Ge2SSe in Pmc21, two-dimensional crystal, 3-layer stack by HSE06@PBE → computed minimum vertical band gap 1.648 eV; vs experimental value: bulk Ge2SSe (alloy, Pnma): smallest direct gap 1.38 eV (polarised absorption and photoreflectance)
Cd2ZnS3 in I-4m2 by PBE0@PBE → computed minimum vertical band gap 3.036 eV
Pb4S3Se in R-3m by DFT-PBEsol → computed minimum vertical band gap 0.182 eV
LiI in Fm-3m, +0.75% biaxial strain in the (001) plane by GW (G0W0 from PBE) → computed minimum vertical band gap 6.042 eV; vs experimental value: unstrained LiI (Fm-3m): band gap 6.0 eV
ferroelectric lithium niobate in R3c, (10-10) biaxial strain, ε = +0.8% by HSE06@PBE → computed minimum vertical band gap 5.406 eV; vs experimental value: unstrained LiNbO3 (R3c): smallest direct gap 4.3 eV (single crystal, 298 K, direct transition)
zinc-blende CdTe in F-43m, -2% uniaxial strain along [111] by GW (G0W0 from PBE) → computed minimum vertical band gap 1.317 eV; vs experimental value: unstrained CdTe (F-43m): band gap 1.45 eV (bulk)
lanthanum scandate (LaScO3) in P-6m2, using the LaYO3 cell parameters by HSEsol → computed minimum vertical band gap 3.221 eV; vs experimental value: unstrained LaScO3 (Pnma): band gap 6.0 eV (onset of optical conductivity)
lanthanum niobate (LaNbO4) in P-4m2 by r2SCAN0 → computed minimum vertical band gap 4.483 eV; vs experimental value: LaNbO4 (C2/c): optical gap 4.35 eV (from a fit that allows for excitons, at an unstated temperature, by diffuse reflectance, on a powder)
GeSi3O8 in C2, (100) biaxial strain, ε = -0.8% by DFT (LDA) → computed minimum vertical band gap 4.664 eV
4H-zinc sulfide in P63mc by DFT (LDA) → computed minimum vertical band gap 2.003 eV; vs experimental value: band gap 3.85 eV (4H)
GeBi4Te7 in P-3m1 by HSE06@PBE → computed minimum vertical band gap 0.661 eV; vs experimental value: band gap 0.21 eV (electrical resistivity)
Mg3ZnO4 in I4/mmm by DFT-PBEsol → computed minimum vertical band gap 3.626 eV
wurtzite boron phosphide by DFT-PBE → computed minimum vertical band gap 2.735 eV; vs experimental value: BP (F-43m): smallest direct gap 4.25 eV (film, photo- and electroreflectance)
GaAlAs2 in P3m1, at a pressure of 8 GPa by GW (G0W0 from PBE) → computed minimum vertical band gap 2.005 eV
rock-salt cesium hydride by GW (G0W0 from PBE) → computed minimum vertical band gap 4.197 eV; vs experimental value: band gap 4.4 eV (at zero pressure)
low quartz (silica), at a pressure of 8 GPa by GW (G0W0 from PBE) → computed minimum vertical band gap 9.459 eV; vs experimental value: SiO2 (P42/mnm) at ambient pressure: optical gap 8.75 eV (single crystal, 290 K, optical absorption threshold)
MoTe2, sheet, two layers, parallel, Te over Te by HSE06@PBE → computed minimum vertical band gap 1.611 eV
CdO in Fm-3m, at 6 GPa by DFT-r2SCAN (remark: doubtful: the gap is so narrow that the bands may be crossed or inverted) → computed minimum vertical band gap 1.561 eV; vs experimental value: CdO (cubic, Fm-3m) at ambient pressure: smallest direct gap 2.27 eV
PbZnS2 in P-4m2, using the CdZnS2 cell parameters by SCAN → computed minimum vertical band gap 1.709 eV
strontiofluorite (strontium fluoride), at a pressure of 20 GPa by GW (G0W0 from PBE) → computed minimum vertical band gap 11.29 eV
LiScS2 in R-3m, at a pressure of 2 GPa by MS2 → computed minimum vertical band gap 2.953 eV
antifluorite beryllium carbide, (001) biaxial strain, ε = -1.6% by GLLB-SC → computed minimum vertical band gap 5.379 eV
Ga2AlP2As in P3m1, (11-20) face, 5.9 Å thick layer by PBE0@PBE → computed minimum vertical band gap 1.862 eV
zinc-blende SiGe in F-43m, -1.5% biaxial strain in the (001) plane by DFT-r2SCAN → computed minimum vertical band gap 2.269 eV